First-principles data

Ti2CeNaO6 in Pmn2_1 was studied in HSE, where its calculated energy gap equals 1.93 eV.

SnTi3 in Pm-3m was studied in r2SCAN+rVV10, where its calculated energy gap equals 0.00 eV.

A (110) slab of Pt4Ru5 in I4/mmm (thickness t = 11.5 Å) was studied in HISS, where its calculated energy gap equals 0.00 eV.

Within HSE, Pt3Hf5 in P-4m2 (+3% axial strain in the [001] direction) is found to have a calculated energy gap of 0.00 eV.

CoCaSr3O6 in R-3c was studied in HSE, where its calculated energy gap equals 3.03 eV.

Within HSE, a (110) slab of β-PtO2 in Pnnm (thickness t = 6.4 Å) is found to have a calculated energy gap of 0.75 eV. Experiment gives PtO2 (P-3m1) a band gap of 1.8 eV (nanostructure, quoted from Jin et al.).

NiTaTe5 in Cmcm was studied in rev-vdW-DF2, where its calculated energy gap equals 0.00 eV.

Al2Pt3Mn in Imma was studied in r²SCAN, where its calculated energy gap equals 0.00 eV.